DFT results

Within r²SCAN, thiospinel CuTi2S4 (Fd-3m) is found to have a formation energy of -1.37 eV per atom.
Within r2SCAN+U+rVV10, MnCl (I4/mmm, No. 139) is found to have a density of 3.39 g/cm³ and an energy above competing phases of 432 meV/atom.
Within rev-vdW-DF2, Bi2S2IBr (Pmc21, No. 26) is found to have a computed band gap of 1.70 eV.
Rb2NaAgTe2 (Pccm, No. 49) was studied in GGA-PBE, where its volume equals 35.9 Å³ per atom.
Within r2SCAN+rVV10, Zn14As2S17 (Cm) is found to have a magnetic moment of 0.00 μB per atom.
Within an optimally tuned hybrid (PBE-based), KInO2 (P63/mmc, No. 194) is found to have a tuned share of exact exchange at short range of 23.2 % and a spread of the Wannier function that it's tuned on of 1.26 Å².
Pb5Zn8S8 (P3m1, No. 156) was studied in r²SCAN, where its share of sunlight that a flat surface absorbs equals 50 %, its transmittance of daylight through a film 200 nm thick equals 0.0 %, its ratio of the second-greatest to the greatest of the three principal plasma energies equals 1, its reflectance at 555 nm equals 44 %, its plasmonic quality −ε1/ε2 at 555 nm equals 0.10 and its contrast of the reflectance between polarisations at 555 nm equals 10 points.
ZrSi2N4 (Pm, No. 6) was studied in r²SCAN (remark: doubtful), where its hole mass (harmonic mean over directions) equals 1.573 m_e.
δ-AuSn (P63/mmc) (-1.6% biaxial strain in the (11-20) plane) was studied in GGA-PBE, where its density of states within about 0.2 eV of the Fermi level equals 0.328 states/eV per atom, its mean Fermi velocity equals 11.35 10⁵ m/s, its energy relative to the unstrained cell equals 3.940 meV/atom and its mean in-plane stress, positive in tension equals -1.751 GPa.
Within PBEsol with the coupling to phonons, TbSc4S5 (I4/m, No. 87) is found to have a Sommerfeld coefficient γ of 20.97 mJ/(mol K²).
Within TASK, rhombohedral YOF is found to have a computed excess of the least direct gap over the band gap in TASK of 0.00 eV.
Within HSE, Cs2AgSr2I5 (P4/mmm, No. 123) is found to have a computed least direct gap of 2.39 eV.
Within GGA-PBE, CaFe3O4 (P42/mmc, No. 131) is found to have a magnetic moment of 0.51 μB per atom.
Experiment gives PbS (Fm-3m) a smallest direct gap of 0.41 eV (rocksalt, 300 K). galena (PbS) was studied in GW (G0W0 from PBE), where its computed smallest direct gap equals 0.708 eV.
Cd3BeS4 (I-42m, No. 121) was studied in PBEsol, quasi-harmonic to first order, where its mean linear thermal expansion at 300 K by PBEsol equals 5.6 10⁻⁶/K, its mean linear thermal expansion from 300 to 1000 K by PBEsol equals 6.7 10⁻⁶/K, its mean Grüneisen parameter at 300 K by PBEsol equals 0.67 and its thermal pressure coefficient at 300 K by PBEsol equals 1.13 MPa/K.
Within MACE-MPA-0+D3(BJ) (machine-learned potential), a free-standing 2D crystal of GeCr2SiTe6 (R3, No. 146) (1 layer) is found to have a cleavage energy of 0.44 J/m².
A neutral Si-on-C antisite (site 5 of 6) in SnSi5C6 (P3m1, No. 156) (48-atom cell, from the pure elements) was studied in MACE-MPA-0 (machine-learned potential), where its formation energy equals 3.40 eV.
Within r²SCAN, Ca4Rh3Ir3Al2 (P-6m2, No. 187) is found to have a magnetic moment of 0.00 μB per atom.
In the lab, ZrH (P42/mmc) shows a volume of 13.01 Å³/atom (diffraction). ZrH (Fd-3m, No. 227) was studied in r²SCAN, where its volume equals 12.7 Å³ per atom.
BaMg3Zn2 (P6/mmm, No. 191) was studied in r²SCAN, where its volume equals 25.2 Å³ per atom.
BaYCuSe3 (Cmcm, No. 63) was studied in HSE, where its volume equals 26.0 Å³ per atom.
Within SevenNet-l3i5 (machine-learned potential), MoWAl6 (P4/mmm, No. 123) is found to have a formation energy of -0.31 eV per atom.
Fe2CoRh (Fm-3m) was studied in r²SCAN, where its volume equals 12.5 Å³ per atom.
As measured, ThC2 (C2/c) has a volume of 14.69 Å³/atom (diffraction). ThC2 (I4/mmm) was studied in r²SCAN, where its volume equals 15.4 Å³ per atom.
AlInGa4P6 (P3m1, No. 156) (1 + 1 superlattice) was studied in PW91, where its formation energy equals -0.42 eV per atom.
ScAl2N3 (P3m1, No. 156) (+2% uniaxial strain along [0001]) was studied in PBE+D2, where its electron effective mass equals 1.28 electron masses.
Zr6Rh2Cu (I4/mcm, No. 140) was studied in r²SCAN, where its density equals 7.75 g/cm³, its cohesive energy equals 5.88 eV/atom and its states at Fermi level equals 1.05 per eV per atom.
Within r2SCANh, Ca2LuSbO6 (R3) is found to have a volume of 13.0 Å³ per atom.
Within r²SCAN, Lu2Os3Ir (P63/mmc, No. 194) is found to have a shear modulus of 74 GPa and a Young's modulus of 200 GPa.
Li3Sc(BO3)2 (P312, No. 149) was studied in r²SCAN, where its formation energy equals -2.75 eV per atom.
Experiment gives LiZnN (antifluorite type, F-43m) a density of 4.61 g/cm³. LiZnN (Pnma, No. 62) was studied in r2SCAN+rVV10, where its density equals 4.93 g/cm³, its energy above competing phases equals 42 meV/atom and its cohesive energy equals 3.08 eV/atom.
PdAsTe (P213, No. 198) was studied in r²SCAN, where its volume equals 21.5 Å³ per atom.